At the PBEsol with the coupling to phonons level, CdI2-type IrTe2 shows a Sommerfeld coefficient γ of 7.22 mJ/(mol K²). In the lab, IrTe2 (C2/m) shows a Sommerfeld coefficient of 1.8 mJ/(mol K²) (at low temperatures, from the heat capacity, on a polycrystal).
At the PBEsol with the coupling to phonons level, C1 Mo2 (space group P-31m) shows a Sommerfeld coefficient γ of 8.46 mJ/(mol K²). As measured, MoC0.5 (α-C1 Mo2, orthorhombic, Pbcn) has a Sommerfeld coefficient of 3.41 mJ/(mol K²) (carbon ordered, low-temperature heat capacity).
At the PBEsol with the coupling to phonons level, In1 La1 Pt1 (space group P-62m) shows a Sommerfeld coefficient γ of 7.54 mJ/(mol K²). In the lab, In1 La1 Pt1 (P-62m) shows a Sommerfeld coefficient of 7.35 mJ/(mol K²) (at a low temperature, from the heat capacity, on a polycrystal).
At the PBEsol with the coupling to phonons level, LaNi (space group Cmcm) shows a Sommerfeld coefficient γ of 5.95 mJ/(mol K²). As measured, it has a Sommerfeld coefficient of 5 mJ/(mol K²).
At the PBEsol with the coupling to phonons level, B6 La1 (space group Pm-3m) shows a Sommerfeld coefficient γ of 2.41 mJ/(mol K²). As measured, it has a Sommerfeld coefficient of 2.597 mJ/(mol K²) (CaB6 type).